{"compound": "NiRh₅Zr₂", "space_group": "Pbam", "method": "DFT-r2SCAN", "volume [Å³ per atom]": 15}
{"compound": "Cu₃Sb₄Y₃", "space_group": "I-43d", "system": "interstitial Sb", "method": "DFT-HSE06", "remark": "further charges may be stable", "transition level above valence band (+1/0) [eV]": 0.63, "transition level below conduction band (+1/0) [eV]": 0.00}
{"compound": "Sc3Ru3BP2", "space_group": "P-62m", "method": "DFT-r2SCAN", "field gradient Vzz (Sc) [×10²¹ V/m²]": -1.42, "field gradient's asymmetry (Sc)": 0.55, "quadrupole coupling size (Sc) [MHz]": 7.54, "highest NQR line (Sc) [MHz]": 1.56, "field gradient Vzz (Ru) [×10²¹ V/m²]": 5.31, "field gradient's asymmetry (Ru)": 0.70}
{"compound": "Si4GeSn3", "space_group": "Pmm2", "system": "+1.6% biaxial strain in the (010) plane, other dimensions held", "method": "DFT-PBEsol", "lowest optical phonon at the zone centre (negative if imaginary) [cm⁻¹]": 63.57}
{"compound": "skutterudite P₁₂Ru₄Y", "method": "DFT-r2SCAN", "nearest neighbours (P–P) [Å]": 2.30, "nearest neighbours (Ru–P) [Å]": 2.35, "nearest neighbours (Y–P) [Å]": 3.10}
{"compound": "Ge₃MgPt₄Sr₂", "space_group": "P-4m2", "method": "DFT-r2SCAN", "plasma frequency [eV]": 4.36, "rms Fermi velocity [×10⁵ m/s]": 5.15, "resistivity times mean free path [×10⁻¹⁶ Ω m²]": 14.3, "lowest plasma frequency [eV]": 3.60, "highest plasma frequency [eV]": 4.70, "resistivity times mean free path along best axis [×10⁻¹⁶ Ω m²]": 12.1}
{"compound": "Ni₄B₃/AlGaAs₂(110) Schottky junction", "method": "DFT-r2SCAN", "interface energy [J/m²]": 1.22}
{"compound": "RuIr2Co", "space_group": "Pmmm", "system": "spins parallel", "method": "MS0", "remark": "doubtful", "volume [Å³ per atom]": 13}
{"compound": "AgInTe2", "space_group": "P21", "method": "DFT-HSE06", "remark": "doubtful: it includes the strain energy of another functional's geometry", "energy relative to the Pna21 order [meV/atom]": 34.39}
{"compound": "CaRu2Ga3", "space_group": "Cmcm", "method": "DFT-r2SCAN", "reflectance (450 nm) [%]": 35, "reflectance (550 nm) [%]": 49, "reflectance (633 nm) [%]": 58, "reflectance (650 nm) [%]": 59}
{"compound": "Au₂Mg₄Sn", "space_group": "R-3m", "method": "DFT-r2SCAN", "volume [Å³ per atom]": 21}
{"compound": "NbWB", "space_group": "Cmcm", "method": "DFT-r2SCAN", "unscreened plasma energy of free electrons [eV]": 4.55, "least unscreened plasma energy over polarisations [eV]": 4.40, "sunlight absorbed by an opaque piece [%]": 43, "daylight through a 10 nm film [%]": 19, "mean interband ε2 from 800 to 2500 nm": 37}
{"compound": "amorphous Al61Si23Y16 oxide", "method": "r²SCAN+rVV10", "remark": "a learned potential made the glass; this method failed its lab check; its conductivities tend to be low", "Allen-Feldman thermal conductivity at 300 K [W/(m K)]": 1.04, "thermal diffusivity at 300 K [mm²/s]": 0.470}
{"compound": "BaNb₂O₆", "space_group": "Pbam", "system": "interstitial O, at the allowed chemical potentials that minimize its formation energy", "method": "r²SCAN with HSE06 band edges", "formation energy with Fermi level in mid gap [eV]": 2.33}
{"compound": "HgI₃Mn", "space_group": "P-1", "method": "r²SCAN+U+rVV10", "calculated band gap [eV]": 2.1}
{"compound": "NbTa₂W₄", "space_group": "R-3m", "method": "optPBE-vdW", "volume [Å³ per atom]": 17}
{"compound": "PtS₂Se₂Sn", "space_group": "P-3m1", "method": "rVV10", "lowest optical phonon at the zone centre (negative if imaginary) [cm⁻¹]": 30.97}
{"compound": "Ge₂IrRhZn₄", "space_group": "P-6m2", "method": "DFT-r2SCAN", "unscreened plasma energy of free electrons [eV]": 5.54, "least unscreened plasma energy over polarisations [eV]": 2.25, "lowest plasmon [eV]": 17.73, "sunlight absorbed by an opaque piece [%]": 47, "daylight through a 10 nm film [%]": 29, "width of hyperbolic range [eV]": 0.32}
{"compound": "D022 Ga₃Hf", "method": "DFT-r2SCAN", "rms displacement along one axis at 0 K (Hf) [Å]": 0.029, "rms displacement along one axis at 0 K (Ga) [Å]": 0.044}
{"compound": "GaHfNbTi", "space_group": "P4mm", "method": "DFT-r2SCAN", "lowest optical phonon at the zone centre (negative if imaginary) [cm⁻¹]": 129.9}
{"compound": "Cs2BaNpO6", "space_group": "Fm-3m", "method": "DFT-r2SCAN", "states at Fermi level with spin-orbit coupling [per eV per atom]": 0.90}
{"compound": "CoIr₉Ti₂", "space_group": "P4/mmm", "method": "DFT-r2SCAN", "field gradient Vzz (Ti) [×10²¹ V/m²]": -0.35, "field gradient's asymmetry (Ti)": 0.00, "quadrupole coupling size (Ti) [MHz]": 2.11, "highest NQR line (Ti) [MHz]": 0.451, "field gradient Vzz (Co) [×10²¹ V/m²]": -2.37, "field gradient's asymmetry (Co)": 0.00}
{"compound": "N₂S₂Ti₃Zr", "space_group": "P3m1", "method": "HSE12s", "density of states within about 0.2 eV of the Fermi level [states/eV per atom]": 0.346}
{"compound": "Ag₃LaSb₂", "space_group": "P-3m1", "method": "HISS", "remark": "doubtful: the gap is so narrow that the bands may be inverted", "hole mass (harmonic mean over directions) [m_e]": 0.169}
{"compound": "RbEu3F10", "space_group": "Fm-3m", "method": "DFT-r2SCAN", "site moments (Eu) [μB]": 5.88}
{"compound": "Ga₂Na₈O₇", "space_group": "P2₁/c", "system": "Na antisite on the Ga site, 4e (0.19, 0.72, 0.15)", "method": "r²SCAN with HSE06 band edges", "remark": "further charges may be stable", "emission width at 300 K (hole capture at charge -2) [eV]": 0.50}
{"compound": "CuFNbO₃", "space_group": "P-1", "method": "r²SCAN+U", "volume [Å³ per atom]": 12, "measured": "volume = 12.44 Å³/atom (diffraction)"}
{"compound": "FeSe₂", "space_group": "Pa-3", "system": "P on the Se site, at the allowed chemical potentials that minimize its formation energy", "method": "r²SCAN with HSE06 band edges", "formation energy with Fermi level at valence band top (charge 0) [eV]": 0.64, "formation energy with Fermi level at valence band top (charge -1) [eV]": 2.13}
{"compound": "BaAg2CuV2O8", "space_group": "P-1", "method": "r²SCAN+U", "magnetisation [T]": 0.061}
{"compound": "Al₅Co₆Mn", "space_group": "Cmmm", "method": "r²SCAN, quasi-harmonic to first order", "mean linear thermal expansion at 300 K by r2SCAN [10⁻⁶/K]": 9.95, "mean linear thermal expansion from 300 to 1000 K by r2SCAN [10⁻⁶/K]": 11.1, "mean Grüneisen parameter at 300 K by r2SCAN": 1.63, "thermal pressure coefficient at 300 K by r2SCAN [MPa/K]": 5.16}
{"compound": "CuNiPtSn", "space_group": "F-43m", "system": "119Sn Mössbauer resonance", "method": "DFT-r2SCAN", "isomer shift against CaSnO3 or SnO2 (Sn) [mm/s]": 1.21, "quadrupole splitting (Sn) [mm/s]": 0.00}
{"compound": "CrLiO₈W₂", "space_group": "C2/c", "method": "r²SCAN+U and HSE06", "static permittivity": 16}